{"compound": "K2RhS2", "space_group": "Immm", "method": "HSE06 hybrid DFT", "calculated minimum vertical gap between the valence and conduction bands [eV]": 1.41}
{"compound": "K₂SnSeTe", "space_group": "P2₁/m, No. 11", "method": "r2SCAN50", "calculated bandgap [eV]": 3.08}
{"compound": "AuScSnS3", "space_group": "Cmcm", "method": "r2SCAN meta-GGA", "electron occupation of the 5d subshell per gold atom": 9.5, "gold 5d band centre (filled states only, valence band top at zero) [eV]": -4.28, "electron occupation of the 3d subshell per scandium atom": 1.6, "electron occupation of the 5s subshell per tin atom": 1.8, "tin 5s band centre (filled states only, valence band top at zero) [eV]": -6.06, "electron occupation of the 5p subshell per tin atom": 1.8}
{"compound": "Pb₂BiAuTe₂S₃", "space_group": "Pmmn, No. 59", "method": "r2SCAN+rVV10", "daylight transmission at 10 nm thickness [%]": 31, "spectral width of the indefinite-permittivity range [eV]": 0.22, "interband ε2 averaged over 800–2500 nm": 8.7}
{"compound": "Co₂CuGe₂", "space_group": "P3m1, No. 156", "system": "u: 10.4, j: 1.23, double counting: fixed, bands: pbesol, kelvin: 600", "method": "PBEsol+DMFT at 600 K with U = 10.4 eV, J = 1.23 eV and a fixed double counting", "magnetic-ion share of the DMFT DOS at the gap edge where that share is smaller (0 if gapless or if a wide band sets the gap) [%]": 0.00}
{"compound": "Cu₂GeS₃", "space_group": "Fdd2, No. 43", "method": "HSE06 hybrid DFT", "calculated minimum vertical gap between the valence and conduction bands [eV]": 1.05, "calculated energy gap including spin-orbit interaction [eV]": 1.04, "calculated Eg^dir (with SOC) [eV]": 1.04, "measured": "Cu2GeS3 (Cc): band gap 1.59 eV (exciton photoluminescence), band gap 1.65 eV (powder, 295 K, quantum-efficiency edge)"}
{"compound": "MnGaRuO₆", "space_group": "P4₂nm, No. 102", "method": "r2SCAN+U", "bulk modulus [GPa]": 232}
{"compound": "BaNi", "space_group": "P63/mmc", "method": "r2SCAN+rVV10", "barium 5d density of states at the Fermi energy per eV per barium atom": 0.69, "nickel 3d density of states at the Fermi energy per eV per nickel atom": 0.36}
{"compound": "lacunar spinel V₄GeSe₈(0 0 1) surface", "space_group": "F4̄3m, No. 216", "system": "15.1 Å film", "method": "DFT (PBEsol)", "net magnetization [μB per atom]": 0.32}
{"compound": "Ba₂Au₃GaGe₄", "space_group": "P4̄m2, No. 115", "method": "r2SCAN meta-GGA", "electric field gradient Vzz at Ba [×10²¹ V/m²]": 3.88, "ηQ(Ba)": 1, "Ba quadrupolar coupling constant CQ (absolute value) [MHz]": 22.2, "Ba NQR frequency ν_NQR (highest line) [MHz]": 12.8, "electric field gradient Vzz at Ga [×10²¹ V/m²]": -5.20, "ηQ(Ga)": 0.00}
{"compound": "Sm₂Ni₃Si₅", "space_group": "Ibam, No. 72", "method": "r2SCAN meta-GGA", "CIELAB lightness L*": 75, "CIELAB red-green coordinate a*": 0.00, "color parameter b*": 1, "CIELAB chroma C*": 1}
{"compound": "Mn₄Ta₂O₉", "space_group": "P3̄c1, No. 165", "method": "r2SCAN+U", "mean Mn Bader volume [Å3]": 10.1, "mean Ta Bader volume [Å3]": 9.3, "mean O Bader volume [Å3]": 13.0}